First-principles data

HSE gives TaNO (C2/m) (-0.8% biaxial strain in the (001) plane) a theoretical band gap of 3.42 eV. As measured, unstrained TaNO (C2/m) has an optical gap of 2.15 eV (roughly, at an unstated temperature).
r²SCAN predicts that Li₂AuNpO₆ (C2/m, no. 12) has an energy above hull of 28 meV/atom, a cohesive energy of 4.75 eV/atom, a density of 7.17 g/cm³ and a formation energy with spin-orbit coupling of -2.001 eV/atom.
r2SCAN+rVV10 and r2SCAN gives LiCaBi (Pnma, no. 62) a strongest Raman line of 257 cm-1, a strongest Raman line percent of area of 38, a strongest Raman line efficiency of 2500 ×10⁻⁹ per cm per sr, a total Raman efficiency of 6400 ×10⁻⁹ per cm per sr and a mean electronic permittivity of 10.51.
r²SCAN gives Ba₃Sr (Cmcm, no. 63) (remark: metallic, and in good metals electrons carry most of the heat) a bulk over shear modulus of 1.51, a longitudinal sound speed of 2.28 km/s, a transverse sound speed of 1.35 km/s, a mean sound speed of 1.50 km/s, a Debye temperature of 112 K and a minimum lattice thermal conductivity of 0.18 W/(m K).
HSE06 + spin-orbit coupling predicts that AgInSe₂ (R3m, no. 160) has a undoped carriers of each sign (300 K) of 3.7e+19 per cm³, a undoped carriers of each sign (600 K) of 9.1e+19 per cm³ and a undoped carriers of each sign (900 K) of 1.4e+20 per cm³.
r2SCAN+U+rVV10 gives RbMgFe2Br8 (P1) an electrons per atom (filled shells, Rb 4p) of 6.0, a band centre from the valence band top (filled shells, Rb 4p) of -10.22 eV, an electrons per atom (filled shells, Fe 3d) of 6.1, a band centre from the valence band top (filled shells, Fe 3d) of -5.11 eV, an electrons per atom (filled shells, Br 4p) of 5.6 and a band centre from the valence band top (filled shells, Br 4p) of -2.45 eV.
r2SCAN+rVV10 with HSE06 band edges gives the SrGa₂Te₄ (010)/lanthanum oxysulfide (0001) interface a valence offset (film less substrate) of 1.15 eV and a conduction offset (film less substrate) of -2.09 eV.
r²SCAN predicts that Sc4Sn (Imma) has a site moments (Sn) of -0.09 μB.
r²SCAN predicts that Ba2Pt4Ga3Sn (P-4m2) has a theoretical band gap of 0.00 eV.
r2SCAN+rVV10 predicts that Cmce LaOS(110) on P63/mmc GaS(0001) has a work of separation of 0.359 J/m², a shortest distance across of 3.18 Å and an interface dipole of -0.372 eV.
r2SCAN+rVV10 predicts that BaAlAs₂ (Immm, no. 71) has a plasma frequency of 3.34 eV, a rms Fermi velocity of 6.62 ×10⁵ m/s, a resistivity times mean free path of 34.4 ×10⁻¹⁶ Ω m², a lowest plasma frequency of 1.09 eV, a highest plasma frequency of 5.16 eV and a resistivity times mean free path along best axis of 18.1 ×10⁻¹⁶ Ω m².
r²SCAN gives Sc₄RhGa₁₂ (Im3̄m, no. 229) a plasma frequency of 3.94 eV, a rms Fermi velocity of 6.39 ×10⁵ m/s and a resistivity times mean free path of 21.5 ×10⁻¹⁶ Ω m².
vdW-DF2 gives BaCuAs (P6̄m2, no. 187) (keeping the BaCuP lattice) a lowest optical phonon at the zone centre (negative if imaginary) of 97.58 cm⁻¹.
r²SCAN predicts that BiSb₃O₉ (P2₁/m, no. 11) has a field gradient Vzz (Bi) of -10.3 ×10²¹ V/m², a field gradient's asymmetry (Bi) of 0.47, a quadrupole coupling size (Bi) of 105 MHz and a highest NQR line (Bi) of 17.1 MHz.
r²SCAN predicts that In₄NP₂As (R3m, no. 160) (under an applied pressure of 6 GPa) has a lowest optical phonon at the zone centre (negative if imaginary) of 30.87 cm⁻¹.
r2SCAN+D3(BJ)-ATM gives Y₃ScO₆ (R3, no. 146) a volume of 13.7 Å³ per atom.
r2SCAN+rVV10 gives amorphous Sb38Se62 (remark: a learned potential made the glass) a density of 5.252 g/cm³, a mean bond length of 2.650 Å and a formation energy of -0.176 eV/atom.
r²SCAN predicts that MnPt₂O₆ (P3̄1m, no. 162) has a quadrupole coupling size (O) of 9.59 MHz and a highest NQR line (O) of 2.86 MHz.
GGA-PBEsol gives SnGe₅S₃Te₃ (P1, no. 1) a lattice constant a of 4.098 Å, a lattice constant b of 6.811 Å and a lattice constant c of 10.95 Å.
MACE-MPA-0 (machine-learned potential) gives RbHI₂ (I4/mcm, no. 140) an elastic constant C44 of 3.89 GPa, a highest zone-centre vibration of the computed cell of 853.1 cm⁻¹, a Poisson's ratio (Hill average) of 0.266, a longitudinal speed of sound in a polycrystal of 2.163 km/s, a transverse speed of sound in a polycrystal of 1.221 km/s and an elastic Debye temperature of 118.7 K.
r²SCAN predicts that Mg₆PtSn₂ (Immm, no. 71) (remark: metallic, and in good metals electrons carry most of the heat) has a bulk over shear modulus of 2.64, a longitudinal sound speed of 4.14 km/s, a transverse sound speed of 2.08 km/s, a mean sound speed of 2.33 km/s, a Debye temperature of 241 K and a minimum lattice thermal conductivity of 0.55 W/(m K).
BEEF-vdW predicts that antiperovskite Lu₃InN has an energy of formation of -0.92 eV per atom.
r²SCAN gives AuIn₄ (Ccce, no. 68) an energy of formation of -0.16 eV per atom.
r²SCAN predicts that LaTi2Sn (Cmcm) has a bulk modulus of 72 GPa.
r2SCAN with HSE06 band edges predicts that K on Ba's site in Ba3(PO4)2 (R-3m) (site 6c at 0 0 0.21) (remark: further charges may be stable) has a transition level above valence band (0/-1) of 1.30 eV and a transition level below conduction band (0/-1) of 5.70 eV.
r²SCAN gives Ti2NiZn3 (P6/mmm) a quadrupole coupling size (Zn) of 18.6 MHz and a highest NQR line (Zn) of 5.33 MHz.
PET-OMat-S (machine-learned potential) gives Ag₂HgPbS₂Te₂ (Aem2, no. 39) a lowest optical phonon at the zone centre (negative if imaginary) of 17.00 cm⁻¹.
r²SCAN gives amorphous copper-aluminum-zirconium alloy (60 at.% Cu, 24 at.% Al and 16 at.% Zr) (remark: a learned potential made the glass) a density of 6.886 g/cm³ and a formation energy of -0.177 eV/atom.
r²SCAN gives Y₂Pd₄P₃ (I4̄m2, no. 119) an energy of formation of -1.12 eV per atom.
HSE predicts that a (001)-oriented slab of YAuSi (thickness ≈ 12 Å, indices referred to the ordered cell, Gd substituted for the outermost Y) has a work function of 3.06 eV.
r²SCAN gives Cd₄B₆O₁₃ (I4̄3m, no. 217) a volume of 10.3 Å³ per atom.
HSE predicts that Cs4SiTe4 (P-43n) has a theoretical least direct gap of 2.73 eV.